Calculated properties

CdAg$_2$SiSe$_2$S$_2$ [Fmm2], n-type carriers by HSE06 + spin-orbit coupling => (S²σ/τ)_max at room temperature 1.7 ×10¹⁰ W/(m K² s), (S²σ/τ)_max at T = 600 K 4.7 ×10¹⁰ W/(m K² s), (S²σ/τ)_max at T = 900 K 8.4 ×10¹⁰ W/(m K² s)
ZrTiC [P3m1] by WC => electronic density of states near the Fermi level (within about 0.2 eV) 0.727 states/eV per atom, avg. Fermi velocity v$_F$ 2.586 10⁵ m/s
HfScSr$_2$As$_4$ [P2/m] by r2SCAN+rVV10 => small-sphere absorption in water over the 400–700 nm range 19 μm²/μm³, small-sphere absorption in water over the 700–1350 nm range 8.4 μm²/μm³
In$_2$Au$_2$PdMg$_5$ [P4/mbm] by r2SCAN meta-GGA => minimum magnesium–gold bond distance d$_{min}$ 2.71 angstrom, minimum magnesium–palladium bond distance d$_{min}$ 2.72 angstrom, minimum gold–indium bond distance d$_{min}$ 2.91 angstrom
InZr$_4$MgC$_2$ [P$\bar{6}$m2] by AM05 => electronic density of states near the Fermi level (within about 0.2 eV) 0.602 states/eV per atom
AlCo$_2$Sb [I4/mmm] by r2SCAN meta-GGA => crystallographic density D$_x$ 6.57 g cm⁻³, decomposition energy (negative if stable) 302 meV atom⁻¹, cohesive energy (E$_{coh}$) 3.91 eV per atom, density of states at the Fermi level 0.57 per eV per atom
Ir$_2$Mg$_4$GeSi [P$\bar{6}$m2] by r2SCAN meta-GGA => room-temperature resistivity 11.0 μΩ·cm
Ni$_7$Mn [Fm$\bar{3}$m] by r2SCAN meta-GGA => G-modulus 102 GPa, elastic modulus (E) 263 GPa, ν 0.29, crystallographic density D$_x$ 8.92 g cm⁻³, K 204 GPa, A^U 0.94
Sr$_6$ScAlB$_6$O$_{18}$ [R$\bar{3}$], $\mathrm{La_{Sr}}$ by r2SCAN with HSE06 band edges (remark: further charges may be stable) => luminescence band width at room temperature for capture of a hole by the defect with charge 0 0.96 eV
Ta2Te3Se [P-6m2] by HSE06 hybrid DFT => largest sphere-integrated Ta moment magnitude 0.53 Bohr magnetons
Al$_5$IrCr [P4/mmm] by r2SCAN meta-GGA => minimum iridium–aluminum bond distance d$_{min}$ 2.50 angstrom, closest Al–Al contact distance 2.73 angstrom, minimum chromium–aluminum bond distance d$_{min}$ 2.77 angstrom
TlAg2RuBr8 [P2/m] by r2SCAN+rVV10 => crystallographic density D$_x$ 5.83 g cm⁻³
RhOsLa$_2$Si$_4$ [Amm2], uniaxially strained by -2% along [100] by PET-OMAD-S (machine-learned potential) => E$_{strain}$ 3.349 meV atom⁻¹, axial stress under uniaxial loading (tensile positive) -2.929 GPa
Au$_3$MgCa$_2$Ge$_4$ [P$\bar{4}$m2] by r2SCAN meta-GGA => density of states at the Fermi level with spin-orbit coupling 0.30 per eV per atom
L12 Al$_3$Ti [Pm$\bar{3}$m], Fe at infinite dilution by r2SCAN meta-GGA (remark: it replaces Al; with a chemical potential of -0.22 eV for the replaced atom) => heat of solution with respect to the pure elemental solute -0.65 eV
Ag$_2$KPS$_4$ [I$\bar{4}$2m] by r2SCAN meta-GGA => V/N 22.6 Å³ per atom [experiment: volume 22.56 Å³/atom (diffraction)]